compound; symmetry; case; method; remark; result; measured
wurtz-stannite MgCu2SiSe4; -; -; MACE-MPA-0 (machine-learned potential); -; volume 22.6 Å³ per atom; volume = 21.98 Å³/atom (293 K, diffraction)
LiAcCl4; I41/a; -; HSE06; -; calculated band gap 6.89 eV; -
Li2BeTiO4; I-4; -; r²SCAN; -; volume 9.7 Å³ per atom; -
Ho3GaS6; Cmc21; -; r²SCAN+rVV10; 4f moments left out; net magnetic moment 0.00 μB per atom; -
Au(001) on top of monoclinic tungsten trioxide-structured WO3(−101); -; -; r²SCAN+rVV10; this method failed a lab check: a work of adhesion's change between two substrates; "work of separation 0.470 J/m²; work of adhesion (at most twice the metal's surface energy) 0.472 J/m²; contact angle 131 degrees"; -
BiCd2SbO6; R3; at 300 K; r²SCAN; -; "lattice thermal conductivity within one 100 nm grain (a) 2.1 W/(m K); lattice thermal conductivity within one 100 nm grain (b) 2.1 W/(m K); lattice thermal conductivity within one 100 nm grain (c) 1.7 W/(m K)"; -
CrMn2Rh; P4/mmm; -; r²SCAN; -; "nearest neighbours (Cr–Mn) 2.62 Å; nearest neighbours (Mn–Rh) 2.63 Å"; -
Mg23SnTe18S6; Amm2; -; HSEsol; -; volume 30.2 Å³ per atom; -
KAsTe2; R3m; -; PBEsol on HSE06 bands+SOC; -; "electron mobility at 300 K (mean over directions) 369.3 cm²/(V s); electron mobility at 300 K (in the basal plane) 506.4 cm²/(V s); electron mobility at 300 K (along c) 94.95 cm²/(V s); hole mobility at 300 K (mean over directions) 14.04 cm²/(V s); hole mobility at 300 K (in the basal plane) 19.03 cm²/(V s); hole mobility at 300 K (along c) 4.061 cm²/(V s)"; -
NbOICl2; C2; -; r²SCAN+rVV10 shifted to the HSE06 gap; -; "calculated onset above band gap 0.11 eV; onset of direct absorption at 10 per μm 2.58 eV; direct absorption at 589 nm 0.00 per μm; efficiency of an ideal solar cell 0.5 μm thick by direct absorption 17.3 %"; -
Sr2AgIn6; C2/m; -; r²SCAN; -; "reflectance (450 nm) 67 %; reflectance (550 nm) 65 %; reflectance (633 nm) 66 %; reflectance (650 nm) 67 %"; -
CaCu2SiSe3Te; Cm; Cm order with 44% unlike pairs; PBEsol; -; volume 23.5 Å³ per atom; -
MnSnSe4; C2/m; neutral V_Se center (next to 2 Mn and 1 Sn), 36-atom cell; LDA; -; "density of states within about 0.4 eV of the Fermi level 0.360 states/eV per atom; spin polarisation near the Fermi level -4.05 %; net spin moment of the cell 18.03 μB; largest spin moment on one atom 3.357 μB"; -
Li4Sn3Se8; R-3m; -; r²SCAN shifted to the HSE06 gap; -; "calculated onset above band gap 0.39 eV; onset of direct absorption at 10 per μm 2.44 eV; direct absorption at 589 nm 7.1 per μm; efficiency of an ideal solar cell 0.5 μm thick by direct absorption 23.3 %"; -
Y3Pd5Cu2; P4/mbm; -; r²SCAN; -; "states at the Fermi level per eV per atom of its element (Y 4d) 0.58; states at the Fermi level per eV per atom of its element (Pd 4d) 0.17; states at the Fermi level per eV per atom of its element (Cu 3d) 0.094"; -
Rb2CdCl2F2; I4/mmm; -; r²SCAN+rVV10; -; "highest phonon frequency 400 cm-1; highest longitudinal phonon frequency at gamma 374 cm-1; mean phonon frequency 146 cm-1; Debye temperature of the mean phonon frequency 280 K; widest phonon gap 7 cm-1; zero point energy 27.2 meV/atom"; -